Computed values

When a R-3m Pt<sub>3</sub>Te<sub>4</sub>(0001)/Fm-3m Pt(110) junction is calculated with r2SCAN+rVV10, the work of separation is 2.23 J/m², the shortest distance across is 2.47 Å and the contact potential is -0.649 eV. When Li5Fe5Ti2O12 (space group C2) is calculated with r2SCAN+U, the energy above hull is 28 meV/atom and the density is 4.42 g/cm³. We ran r2SCAN+rVV10 on (NH4)2ReF6 (space group P-3m1) and found that its net moment is 0.00 μB per atom. When Ra<sub>3</sub>Ta<sub>2</sub>O<sub>8</sub> (space group R-3m, #166) is calculated with r2SCAN meta-GGA, the electron density of states mass is 0.38 m_e, the effective density of conduction states at 300 K is 6e+18 per cm³, the distance to the next conduction band is 1.09 eV, the hole mass is 6.8 m_e, the hole density of states mass is 16 m_e and the effective density of valence states at 300 K is 1.7e+21 per cm³. We ran r2SCAN meta-GGA on Mo<sub>5</sub>B<sub>2</sub>P (space group I4/mcm, #140) and found that its highest phonon frequency is 605 cm-1, its mean phonon frequency is 285 cm-1, its Debye temperature of the mean phonon frequency is 546 K, its widest phonon gap is 116 cm-1, its zero point energy is 53.0 meV/atom and its isochoric specific heat at 298 K is 0.313 J/(g K). In the lab, it shows a Debye temperature of 501 K (tetragonal Cr5B3 type, ceramic, calorimetric, heat capacity). We ran r2SCAN meta-GGA on BaPa<sub>2</sub>O<sub>6</sub> (space group C2/m, #12) and found that its volume is 14.7 Å³ per atom. When Mg substituting for Ta in a-Ta<sub>2</sub>O<sub>5</sub> (site average) is calculated with r2SCAN meta-GGA (remark: the same calculation in HSE06 failed its lab check; a learned potential made the glass), the transition level above valence band (-1/-2) is 1.55 eV, the transition level above valence band (-2/-3) is 0.87 eV and the transition level above valence band (-1/-3) is 1.21 eV. When hexagonal NiSe (space group P63/mmc) (at 300 K) is calculated with r2SCAN meta-GGA, the lattice thermal conductivity (a) is 5.5 W/(m K), the lattice thermal conductivity (b) is 5.5 W/(m K) and the lattice thermal conductivity (c) is 5.4 W/(m K).